First-principles data

Q: What does PBEsol give for rock-salt MgSe?
A: The atomic volume is 20 A^3/atom.

Q: What does PET-OMAD-S+D3(BJ) (machine-learned potential) give for LiZnN [F-43m] (+3% (111) biaxial strain)?
A: The atomic volume is 10 A^3/atom.
Experimentally, unstrained LiZnN (F-43m) has a volume of 9.67 Å³/atom (diffraction).

Q: What does PET-OMAD-S (machine-learned potential) give for PbHgSeTe [R3m] (at p = 0.5 GPa)?
A: The atomic volume is 27 A^3/atom.

Q: What does r²SCAN give for ordered InSb0.25As0.75 [I-42m]?
A: The atomic volume is 30 A^3/atom.

Q: What does PET-MAD-S 1.6 (machine-learned potential) give for ScAgSn [F-43m]?
A: The atomic volume is 23 A^3/atom.
In experiments on ScAgSn (P-62m), the volume is 20.94 Å³/atom (293 K, diffraction).

Task: estimate the revPBE result for ordered In0.5Sc0.5N [P-4m2].
Answer: atomic volume 16 A^3/atom

Task: estimate the r²SCAN result for V6FeIr [Pm-3].
Answer: atomic volume 13 A^3/atom

Q: What does r²SCAN give for Li2Ag2Sn [R-3m]?
A: The atomic volume is 18 A^3/atom.

Task: estimate the r²SCAN result for La3AgSiS7 [P63].
Answer: atomic volume 23 A^3/atom
In experiments on it, the volume is 22.67 Å³/atom (293 K, diffraction).

Task: estimate the r²SCAN result for LiGaSi2O6 [Cc].
Answer: atomic volume 18 A^3/atom
Experimentally, LiGaSi2O6 (P21/c) has a volume of 10.07 Å³/atom (265 K, diffraction).

Task: estimate the r²SCAN result for Sc3Fe4AlGe [I212121].
Answer: atomic volume 15 A^3/atom

Q: What does SevenNet-0 (machine-learned potential) give for cubic Ag2O [Pn-3m] (at p = 12 GPa)?
A: The atomic volume is 17 A^3/atom.
In the lab, Ag2O (Pn-3m) at ambient pressure shows a volume of 17.98 Å³/atom (diffraction).

Task: estimate the r2SCAN+D4 result for CaZn2Sb2 [P-3m1] (-1% (0001) biaxial strain).
Answer: atomic volume 25 A^3/atom
In the lab, unstrained CaZn2Sb2 (P-3m1) shows a volume of 25.50 Å³/atom (diffraction).

Q: What does EAM (force field) give for B2 NiAl?
A: The atomic volume is 13 A^3/atom.
When it is measured, the volume is 11.96 Å³/atom (diffraction).

Q: What does PET-OMAD-S (machine-learned potential) give for half-Heusler MgCuSb?
A: The atomic volume is 19 A^3/atom.
Experiment gives it a volume of 19.55 Å³/atom (diffraction).

Task: estimate the EAM (force field) result for FePd3Cu3Al [P-4m2] (+2.4% (001) biaxial strain).
Answer: atomic volume 14 A^3/atom

Q: What does PBEsol give for RuRhCo2Al4 [Pmm2] (uniaxial strain ε = +0.8% along [010])?
A: The atomic volume is 12 A^3/atom.

Task: estimate the r2SCAN+rVV10 result for NiAs-type ScTe [P63/mmc].
Answer: atomic volume 25 A^3/atom

Task: estimate the r²SCAN result for NiIr5Si2 [Fmm2].
Answer: atomic volume 13 A^3/atom

Task: estimate the r²SCAN result for ordered Na0.5Li0.5BaSb [Pmn21].
Answer: atomic volume 33 A^3/atom

Task: estimate the r²SCAN result for Ba2YCu3O7 [Pmmm].
Answer: atomic volume 13 A^3/atom
Experiment gives it a volume of 13.25 Å³/atom (diffraction).

Task: estimate the PBEsol result for fluorite-type CuAl2 [Fm-3m].
Answer: atomic volume 16 A^3/atom
As measured, CuAl2 (I4/mcm) has a volume of 14.96 Å³/atom (diffraction).

Q: What does r²SCAN give for LaMg2 [P6/mmm]?
A: The atomic volume is 28 A^3/atom.
Experimentally, LaMg2 (Fd-3m) has a volume of 28.49 Å³/atom (295 K, diffraction).

Q: What does PET-OMat-S (machine-learned potential) give for HfTa3Al2C2 [P3m1]?
A: The atomic volume is 15 A^3/atom.

Task: estimate the r²SCAN result for CaNiSb [P213].
Answer: atomic volume 23 A^3/atom

Task: estimate the PBE result for Li4Ta5Os4Al3 [P-43m].
Answer: atomic volume 15 A^3/atom

Task: estimate the r2SCAN+U result for BaLaCuFeO5 [P4mm].
Answer: atomic volume 14 A^3/atom

Task: estimate the r²SCAN result for Ac2BiPo [R-3m].
Answer: atomic volume 41 A^3/atom

Q: What does r2SCAN+rVV10 give for EuBr2 [Pnma]?
A: The atomic volume is 29 A^3/atom.

Q: What does r²SCAN give for NbMoB3 [Cmcm]?
A: The atomic volume is 10 A^3/atom.

Q: What does PBE give for zinc-blende CdS [F-43m]?
A: The atomic volume is 26 A^3/atom.
In the lab, it shows a volume of 24.81 Å³/atom (diffraction).

Q: What does SevenNet-l3i5 (machine-learned potential) give for ZrVGe2 [P4/mmm]?
A: The atomic volume is 19 A^3/atom.